WPtGe$_{2}$ (Fm$\bar{3}$m) by GGA-PBEsol → elastic tensor component C$_{44}$ 60.47 GPa, polarization-averaged intraband plasma energy 5.057 eV, product of resistivity and electron mean free path, averaged over directions 15.16 10⁻¹⁶ Ω m², isotropic Poisson ratio (VRH) 0.331, isotropic aggregate V$_{P}$ 4.585 km/s, polycrystalline transverse sound velocity 2.305 km/s
MgSnN2 (R-3m) by PET-OMat-S (machine-learned potential) → elastic tensor component C$_{44}$ 89.94 GPa, isotropic Poisson ratio (VRH) 0.206, isotropic aggregate V$_{P}$ 6.921 km/s, polycrystalline transverse sound velocity 4.213 km/s, Debye temperature (elastic) 612.9 K
TaAs (I4$_{1}$md) by GGA-PBEsol → elastic tensor component C$_{44}$ 96.37 GPa, isotropic Poisson ratio (VRH) 0.277, isotropic aggregate V$_{P}$ 5.114 km/s, polycrystalline transverse sound velocity 2.842 km/s, Debye temperature (elastic) 365.9 K
half-Heusler NbFeBi (F$\bar{4}$3m) by LDA → elastic tensor component C$_{44}$ 44.15 GPa, isotropic Poisson ratio (VRH) 0.336, isotropic aggregate V$_{P}$ 4.798 km/s, polycrystalline transverse sound velocity 2.384 km/s, Debye temperature (elastic) 305.6 K
Li$_{2}$CaPbO$_{4}$ (I$\bar{4}$2m) by GGA-PBEsol → elastic tensor component C$_{44}$ 22.48 GPa
face-centered cubic Rh by GGA-PBEsol → elastic tensor component C$_{44}$ 211.9 GPa, isotropic Poisson ratio (VRH) 0.254, isotropic aggregate V$_{P}$ 6.484 km/s, polycrystalline transverse sound velocity 3.724 km/s, Debye temperature (elastic) 516.8 K [measured: C44 = 184.1 GPa (single crystal, 300 K), Poisson's ratio = 0.26 (fcc, 293 K), longitudinal speed of sound = 6190 m/s, transverse speed of sound = 3470 m/s, Debye temperature = 480 K (0 K)]
TaNbN (P3m1) by PET-OMat-S (machine-learned potential) → elastic tensor component C$_{44}$ 72.86 GPa, isotropic Poisson ratio (VRH) 0.337, isotropic aggregate V$_{P}$ 5.490 km/s, polycrystalline transverse sound velocity 2.724 km/s, Debye temperature (elastic) 380.1 K
Cd$_{2}$AsCl (R3m) by GGA-PBEsol (remark: doubtful) → elastic tensor component C$_{44}$ 5.72 GPa, isotropic Poisson ratio (VRH) 0.364, isotropic aggregate V$_{P}$ 3.094 km/s, polycrystalline transverse sound velocity 1.432 km/s, Debye temperature (elastic) 157.1 K
CoCuAl2 (Fm-3m) by r²SCAN → elastic tensor component C$_{44}$ 127.2 GPa, polarization-averaged intraband plasma energy 6.288 eV, product of resistivity and electron mean free path, averaged over directions 7.888 10⁻¹⁶ Ω m², isotropic Poisson ratio (VRH) 0.303, isotropic aggregate V$_{P}$ 6.604 km/s, polycrystalline transverse sound velocity 3.511 km/s
TiRu$_{2}$Ga (P4/mmm) by PET-OMat-S (machine-learned potential) → elastic tensor component C$_{44}$ 92.69 GPa, isotropic Poisson ratio (VRH) 0.307, isotropic aggregate V$_{P}$ 5.851 km/s, polycrystalline transverse sound velocity 3.086 km/s, Debye temperature (elastic) 424.4 K
NaN$_{3}$ (R$\bar{3}$m) by PET-OMat-S (machine-learned potential) → elastic tensor component C$_{44}$ 2.83 GPa, isotropic Poisson ratio (VRH) 0.353
Ga$_{2}$AlPN$_{2}$ (I$\bar{4}$m2) by PET-OMat-S (machine-learned potential) → elastic tensor component C$_{44}$ 83.70 GPa, isotropic Poisson ratio (VRH) 0.268, Vickers hardness H$_{V}$ from an empirical formula 10.58 GPa, isotropic aggregate V$_{P}$ 7.029 km/s, polycrystalline transverse sound velocity 3.956 km/s, Debye temperature (elastic) 544.5 K
TaWMo2 (Fm-3m) by r²SCAN → elastic tensor component C$_{44}$ 99.59 GPa, polarization-averaged intraband plasma energy 7.423 eV, product of resistivity and electron mean free path, averaged over directions 7.871 10⁻¹⁶ Ω m², isotropic Poisson ratio (VRH) 0.306, isotropic aggregate V$_{P}$ 5.481 km/s, polycrystalline transverse sound velocity 2.896 km/s
Heusler LuNi2Sn (Fm-3m) by GGA-PBEsol → elastic tensor component C$_{44}$ 52.61 GPa, isotropic Poisson ratio (VRH) 0.344, isotropic aggregate V$_{P}$ 4.257 km/s, polycrystalline transverse sound velocity 2.078 km/s, Debye temperature (elastic) 277.5 K
Si-II by GFN1-xTB (tight binding) → elastic tensor component C$_{44}$ 62.56 GPa, isotropic Poisson ratio (VRH) 0.274, isotropic aggregate V$_{P}$ 8.565 km/s, polycrystalline transverse sound velocity 4.782 km/s, Debye temperature (elastic) 618.6 K [measured: Si (Fd-3m): Poisson's ratio = 0.279, longitudinal speed of sound = 8600 m/s, transverse speed of sound = 5.84 km/s (approximate, anisotropic); Si (phase not stated): Debye temperature = 658 K (1 to 100 K, calorimetric)]
TaNbSi (P3m1) by MACE-MPA-0 (machine-learned potential) → elastic tensor component C$_{44}$ 44.19 GPa, isotropic Poisson ratio (VRH) 0.415, isotropic aggregate V$_{P}$ 4.371 km/s, polycrystalline transverse sound velocity 1.664 km/s, Debye temperature (elastic) 217.6 K
Nb$_{4}$Al$_{2}$CN (P$\bar{3}$m1) by PET-MAD-S 1.6 (machine-learned potential) → elastic tensor component C$_{44}$ 138.3 GPa, isotropic Poisson ratio (VRH) 0.239, isotropic aggregate V$_{P}$ 7.090 km/s, polycrystalline transverse sound velocity 4.152 km/s, Debye temperature (elastic) 564.9 K
reidite (ZrSiO$_{4}$) (I4$_{1}$/a) by PET-OMAD-S (machine-learned potential) → elastic tensor component C$_{44}$ 91.48 GPa, isotropic Poisson ratio (VRH) 0.303, isotropic aggregate V$_{P}$ 8.532 km/s, polycrystalline transverse sound velocity 4.537 km/s, Debye temperature (elastic) 706.0 K [measured: ZrSiO4 (I41/amd): Debye temperature = 718 K (single crystal, from elastic constants, mean sound speed from measured single-crystal elastic constants); ZrSiO4 (phase not stated): Poisson's ratio = 0.25 (298 K); ZrSiO4 (zircon, I41/amd): transverse speed of sound = 4.828 km/s (single crystal, 298 K, Hill average from single-crystal elastic constants, ultrasonic pulse); ZrSiO4 (zircon, metamict): longitudinal speed of sound = 8.308 km/s (single crystal, 298 K, metamict (radiation-damaged), Hill average from single-crystal elastic constants, ultrasonic pulse)]
TaW$_{2}$Mo$_{2}$ (I4/mmm) by SevenNet-0 (machine-learned potential) → elastic tensor component C$_{44}$ 16.33 GPa
2H-YCuO$_{2}$ (P6$_{3}$/mmc) by PET-OMAD-S (machine-learned potential) → elastic tensor component C$_{44}$ 37.27 GPa, isotropic Poisson ratio (VRH) 0.307
BiSbSe3 (R3m) by PBE+D3(BJ) → elastic tensor component C$_{44}$ 37.60 GPa
HfAl$_{2}$ (P6/mmm) by PET-MAD-S 1.6 (machine-learned potential) → elastic tensor component C$_{44}$ 88.78 GPa, isotropic Poisson ratio (VRH) 0.251, isotropic aggregate V$_{P}$ 5.365 km/s, polycrystalline transverse sound velocity 3.094 km/s, Debye temperature (elastic) 394.4 K
TiTaAl$_{2}$ (P4/mmm) by PET-MAD-S 1.6 (machine-learned potential) → elastic tensor component C$_{44}$ 108.7 GPa, isotropic Poisson ratio (VRH) 0.334, isotropic aggregate V$_{P}$ 5.161 km/s, polycrystalline transverse sound velocity 2.580 km/s, Debye temperature (elastic) 339.7 K
chalcopyrite ZnSnAs$_{2}$ by GGA-PBEsol → elastic tensor component C$_{44}$ 42.14 GPa, isotropic Poisson ratio (VRH) 0.277, isotropic aggregate V$_{P}$ 4.333 km/s, polycrystalline transverse sound velocity 2.405 km/s, Debye temperature (elastic) 272.5 K [measured: transverse speed of sound = 2.49 km/s, Debye temperature = 271 K (from data near 4 K, thermal conductivity)]
rock-salt NaBr (Fm-3m) by GGA-PBE → elastic tensor component C$_{44}$ 9.57 GPa, isotropic Poisson ratio (VRH) 0.257, isotropic aggregate V$_{P}$ 3.332 km/s, polycrystalline transverse sound velocity 1.905 km/s, Debye temperature (elastic) 208.6 K [measured: C44 = 9.7 GPa (rock-salt, single crystal, 293 K), Poisson's ratio = 0.264 (NaCl structure, polycrystal, 298 K, Voigt-Reuss-Hill average of single-crystal constants, from single-crystal elastic constants), longitudinal speed of sound = 3.33 km/s (298 K), transverse speed of sound = 1.928 km/s (rock salt, 298 K, Hill average of single-crystal elastic constants, ultrasonic pulse), Debye temperature = 225 K (measured at about half the Debye temperature)]
InGaSbP$_{3}$ (P3m1) by PET-OMAD-S (machine-learned potential) → elastic tensor component C$_{44}$ 27.12 GPa, isotropic Poisson ratio (VRH) 0.375, isotropic aggregate V$_{P}$ 3.979 km/s, polycrystalline transverse sound velocity 1.782 km/s, Debye temperature (elastic) 206.3 K
CuBaAs (P$\bar{6}$m2) by SevenNet-0 (machine-learned potential) → elastic tensor component C$_{44}$ 17.34 GPa, isotropic Poisson ratio (VRH) 0.306, isotropic aggregate V$_{P}$ 3.630 km/s, polycrystalline transverse sound velocity 1.919 km/s, Debye temperature (elastic) 216.0 K
rhombohedral YOF (R$\bar{3}$m) by PET-OMAD-S (machine-learned potential) → elastic tensor component C$_{44}$ 73.37 GPa, isotropic Poisson ratio (VRH) 0.304, isotropic aggregate V$_{P}$ 6.421 km/s, polycrystalline transverse sound velocity 3.407 km/s, Debye temperature (elastic) 483.6 K
TiTaAg2 (P-6m2) by PET-OMAD-S (machine-learned potential) → elastic tensor component C$_{44}$ 34.52 GPa, isotropic Poisson ratio (VRH) 0.368, isotropic aggregate V$_{P}$ 4.152 km/s, polycrystalline transverse sound velocity 1.895 km/s, Debye temperature (elastic) 248.7 K
HfSiO (P4/nmm) by PET-OMAD-S (machine-learned potential) → elastic tensor component C$_{44}$ 87.04 GPa, isotropic Poisson ratio (VRH) 0.254, isotropic aggregate V$_{P}$ 5.816 km/s, polycrystalline transverse sound velocity 3.339 km/s, Debye temperature (elastic) 472.6 K
CaMgSi2O6 (R-3) by PET-OMAD-S (machine-learned potential) → elastic tensor component C$_{44}$ 48.87 GPa, isotropic Poisson ratio (VRH) 0.237, isotropic aggregate V$_{P}$ 8.921 km/s, polycrystalline transverse sound velocity 5.235 km/s, Debye temperature (elastic) 773.5 K [measured: CaMgSi2O6 (C2/c): Debye temperature = 662 K (298 K, from elastic constants); CaMgSi2O6 (diopside, C2/c): Poisson's ratio = 0.25 (isotropic Voigt-Reuss-Hill average from single-crystal elastic constants), longitudinal speed of sound = 8.06 km/s (298 K, Voigt-Reuss-Hill average), transverse speed of sound = 4.44 km/s]
ZnAlInSe$_{4}$ (I$\bar{4}$) by PET-OMAD-S (machine-learned potential) → elastic tensor component C$_{44}$ 27.56 GPa, highest phonon frequency at q = 0 for the cell used in the calculation 356.8 cm-1, excess enthalpy over a mechanical mixture of I$\bar{4}$ ZnIn$_{2}$Se$_{4}$ and I$\bar{4}$ ZnAl$_{2}$Se$_{4}$ 0.324 meV/atom, isotropic Poisson ratio (VRH) 0.253, isotropic aggregate V$_{P}$ 3.594 km/s, polycrystalline transverse sound velocity 2.066 km/s